Calculated properties

stibivanite-2M (VSb<sub>2</sub>O<sub>5</sub>), temperature: 300 K by r²SCAN+U => κ<sub>lat</sub> (a axis) 2.4 W/mK, κ<sub>L</sub> along b 0.96 W/mK, lattice thermal conductivity along [001] 5.1 W/mK
K1 Pu1 S3 Sn1 [#11] by r²SCAN+rVV10 => distance to the convex hull 63 meV atom⁻¹, atomisation energy per atom 4.31 eV/atom, volumetric mass density 4.66 g cm⁻³, formation energy with SOC -1.410 eV/atom
Li2PdSb [F-43m], (110) surface, ending in Li2PdSb over Li2PdSb by r2SCAN => workfunction 4.1 eV
PtS<sub>2</sub>/HfS<sub>2</sub> vdW heterojunction by r²SCAN+rVV10 => interlayer adhesion energy 14.45 meV Å⁻², vdW gap width 3.299 Å, interface dipole energy -0.014 eV
Hf3 Ir2 Mn1 [#65] by r2SCAN => plasma energy 4.73 eV, Fermi-surface rms average of v<sub>F</sub> 7.18 ×10⁵ m/s, interconnect figure of merit ρλ 15.9 ×10⁻¹⁶ Ω m², ħω_p,min 3.38 eV, maximum plasma frequency 6.40 eV, ρλ product along the best axis 8.66 ×10⁻¹⁶ Ω m²
Pnma GeSe(001) on I4/mmm Ba4As2O(001) by r²SCAN+rVV10 => work of separation 0.94 J m⁻², shortest interatomic distance across the interface 2.35 Å, interface dipole potential 0.35 eV
Ga3 Ir4 Sn1 Y2 [#115] by r2SCAN => ρ × λ (worst axis) 27.4 ×10⁻¹⁶ Ω m²
Bi1 Mg2 O6 Sc1 [#146] by r2SCAN => m<sub>h</sub>* (ab plane) 5.3 m0, c-axis hole mass m<sub>h</sub>,c 3.5 m0
Mo1 Si6 Ti2 [#21] by r2SCAN => reflection dip wavelength λ<sub>dip</sub> 660 nm, reflectance at the dip 44 %
Se1 Te2 [#186], S incorporated on the Se sublattice, optimal growth conditions for forming the defect by r²SCAN+rVV10 with HSE06 band edges => defect formation enthalpy with the Fermi energy at midgap 0.12 eV
NaCl(110) (Fm-3m) grown on SrTa<sub>2</sub>O<sub>6</sub>(001) (Pnma), coincidence cell 3 by r²SCAN+rVV10 => work of separation 0.689 J m⁻², shortest interatomic distance across the interface 2.36 Å, interface dipole potential -0.509 eV
Ag2 Ga2 Mg2 S5 Se1 [#1] by r2SCAN => formation energy per atom -0.9 eV/atom
Ag1 Ga1 I4 [#82] by r²SCAN+rVV10 => principal component of the electric field gradient at the iodine site 52.9 ×10²¹ V/m², η<sub>Q</sub>(I) 0.59, I NQCC (absolute value) 880 MHz, highest NQR transition frequency for I 249 MHz
ScCd2BiO6 [R3], on the lattice of ScZn2BiO6 by r2SCAN => minimum optical phonon frequency ω<sub>min</sub> at the Γ point (imaginary modes negative) 100.5 1/cm, mean high-frequency relative permittivity 4.701, n<sub>avg</sub> (long-wavelength limit, mean over directions) 2.168, optical anisotropy Δn (n<sub>e</sub> − n<sub>o</sub>) -0.028
CaPdIn2 [Cmcm] by r2SCAN => reflection dip wavelength λ<sub>dip</sub> 570 nm, reflectance at the dip 50 %
C2 O1 Zr4 [#12] by r2SCAN => average interband ε₂ between 800 and 2500 nm 22
Al1 In1 P2 [#160] by r²SCAN+D3(BJ)+SOC => calculated electronic band gap 1.5 eV [expt.: Al0.5In0.5P (alloy, F-43m): smallest direct gap = 2.69 eV (film, 5 K)]
Rb2TiCl4Br2 [I4/mmm], +2.4% biaxial strain in the (001) plane, other dimensions held by SCAN0 => calculated direct band gap 4.099 eV
Ba1 Ca1 In4 Mg2 [#166] by r2SCAN => ρ × λ (worst axis) 37.9 ×10⁻¹⁶ Ω m²
C24H42Br2N2S2Si2 [P-1] by r²SCAN+rVV10 => distance to the convex hull 180 meV atom⁻¹, atomisation energy per atom 4.32 eV/atom, volumetric mass density 1.51 g cm⁻³
R3c BiAlO3(11-20) on Pm-3m SrTiO3(110) by r²SCAN+rVV10 with HSE06 band edges => valence band discontinuity ΔE<sub>v</sub> (positive if higher in BiAlO<sub>3</sub>) -0.03 eV
ZrRu(100) (Pm-3m) grown on Bi<sub>2</sub>TeO<sub>6</sub>(010) (Cmce) by r²SCAN+rVV10 (remark: this method failed a lab check: work of separation) => work of separation 4.68 J m⁻²
Au3 Ca4 Si1 [#25] by r2SCAN => elastic stiffness C44 25.1 GPa, elastic stiffness C55 16.6 GPa, elastic stiffness C66 34.0 GPa
Ti2NiZn2 [P4/nmm] by r2SCAN => volume scaling exponent of the magnetic moment 1.07, bulk modulus (K) 129 GPa